hexagonal Ti₂Ga [#194] by r2SCAN meta-GGA → ΔH_f -0.46 eV per atom [lab value: formation enthalpy -117 kJ/mol (by high-temperature direct synthesis calorimetry)]
monoclinic LiPb₃BiO₅ [#8] by HSE06 hybrid DFT → mean atomic volume 21.7 Å3/atom
K4Mg4Sb3P [I4mm] by DFT (PBEsol) → Hill shear modulus 15.81 GPa, VRH Young's modulus 38.99 GPa, maximum zone-centre vibrational frequency of the computational cell 295.5 cm-1, energy relative to the composition-weighted average of KMgSb and KMgP in their P4/nmm forms 14.11 meV atom⁻¹, VRH Poisson's ratio 0.233, polycrystalline longitudinal sound velocity 3.878 km s⁻¹
cubic Ir₂MnSn [#225] by r2SCAN meta-GGA → volumetric mass density 14.92 g/cm3, E_hull (compound itself excluded from the hull) 56 meV atom⁻¹, energy of cohesion 5.49 eV per atom
NaTlPtS2 [Cmc21] by DFT (PBE) → high-frequency dielectric constant 10.07, frequency of the softest optical mode at the Brillouin-zone center 25 cm-1, highest phonon frequency at Γ with the non-analytical term correction 326 cm-1
hexagonal CdS [#186], P = 12 GPa by DFT (PBE) → calculated VBM–CBM gap 1.49 eV [lab value: CdS (sphalerite, F-43m) at ambient pressure: band gap 2.4 eV]
monoclinic NaScSe₂ [#11] by r2SCAN meta-GGA → mass fraction released as Se in the first step 17.5 %
rhombohedral TbCuO₂ [#166] by r2SCAN meta-GGA → volumetric mass density 6.80 g/cm3, E_hull (compound itself excluded from the hull) 22 meV atom⁻¹
tetragonal Ca₄GeS₅ [#79] by r2SCAN meta-GGA → calculated minimum direct band gap 2.96 eV
monoclinic KCu₆As₃ [#8] by r2SCAN meta-GGA → ΔH_f -0.15 eV per atom
CaCdClF3 [R3m] by r2SCAN meta-GGA → volumetric mass density 4.15 g/cm3, E_hull (compound itself excluded from the hull) 42 meV atom⁻¹, energy of cohesion 4.23 eV per atom
SrZnSb2 [P4/nmm] by r2SCAN with spin-orbit coupling → E_g (r2SCAN+SOC) 0.00 eV, r2SCAN topological gap 0.00 eV